Compound & Space group & System & Method & Remark & Result & observed \\
\hline
ZnAl2P2S & Cmc21 & - & HSEsol & - & theoretical energy gap 2.4 eV & - \\
BaAl2S2Se2 & Cccm & As on the S site (As(S)), substitution level 1/8 & r2SCAN & - & ΔE_sub 3.0 eV & - \\
Cs4U3Si4O17 & Cm & - & r2SCAN+U & - & energy offset ΔE to the next same-spin valence band 0.28 eV; energy offset to the valence-band maximum of the other spin channel 2.31 eV & - \\
Ba2MgBiSb & Cmc2_1 & - & r2SCAN and r2SCAN+rVV10 & signs depend on the cell's orientation & lattice-mediated part of the Pockels coefficient r23 1.42 pm/V; lattice-mediated part of the Pockels coefficient r42 0.87 pm/V; lattice-mediated part of the Pockels coefficient r33 -1.50 pm/V; lattice-mediated part of the Pockels coefficient r13 0.72 pm/V; lattice-mediated part of the Pockels coefficient r51 0.15 pm/V & - \\
interface between Ni (001) and Si-terminated La2SiO5 (010) & - & - & r2SCAN+rVV10 with HSE06 band edges & - & Schottky barrier to the conduction band 2.34 eV & - \\
K2SrNpBr8 & P2/m & - & r2SCAN+rVV10 & - & Np local moment 2.96 μB & - \\
thulium(III) sulfide (Tm2S3) & R-3c & - & r2SCAN & - & volume 24 Å3/atom & volume 24.11 Å³/atom (diffraction) \\
Fe3Mo2F15 & C2/m & - & r2SCAN+U & - & volumetric mass density 3.13 g/cm^3 & - \\
hexaindium heptasulfide (In6S7) & P2_1/m & (10-2) face, In-terminated, with 2 S beneath, from the bulk band edges & r2SCAN & - & surface EA 4.6 eV & - \\
NaSmCoWO6 & P2_1 & - & r2SCAN+U & - & rms atomic displacement of sodium per Cartesian direction at 298 K 0.118 Å; rms atomic displacement of samarium per Cartesian direction at 298 K 0.069 Å; rms atomic displacement of cobalt per Cartesian direction at 298 K 0.069 Å; rms atomic displacement of tungsten per Cartesian direction at 298 K 0.059 Å; rms atomic displacement of oxygen per Cartesian direction at 298 K 0.083 Å & - \\
SrInAlTe4 & P4/nbm & - & HSE06 + spin-orbit coupling & - & thermoelectric power of the undoped crystal at 900 K with density-of-states scattering -709 uV/K & - \\
TaRh2Zn & I4/mmm & - & r2SCAN & - & position of the reflectivity dip 430 nm; reflectance R(λ_dip) 48 % & - \\
Ca3LaZn8 & R3m & - & r2SCAN & - & absorption cross section per particle volume (C_abs/V) for a small sphere immersed in water, 400 to 700 nm 21 μm²/μm³; absorption cross section per particle volume (C_abs/V) for a small sphere immersed in water, 700 to 1350 nm 2.9 μm²/μm³ & - \\
Rb2VOF5 & I4mm & - & r2SCAN & - & electron effective mass in the ab plane 16 m₀ & - \\
La2Ni4GaP3 & P-4m2 & - & r2SCAN & - & lanthanum 5d occupation number per atom 2.4; lanthanum 4f occupation number per atom 0.2; normalized first moment of the occupied La 4f projected density of states about E_F -2.10 eV; nickel 3d occupation number per atom 8.9; normalized first moment of the occupied Ni 3d projected density of states about E_F -2.12 eV; gallium 4s occupation number per atom 1.2 & - \\
HfNiRhPt & Pmmm & - & r2SCAN & - & plasma energy 4.19 eV; v_F,rms 4.92 ×10⁵ m/s; figure of merit ρ_0λ 15.6 ×10⁻¹⁶ Ω m²; plasma frequency along the direction where it is lowest 3.71 eV; ω_p,max 4.50 eV; ρλ along the most favorable axis 13.5 ×10⁻¹⁶ Ω m² & - \\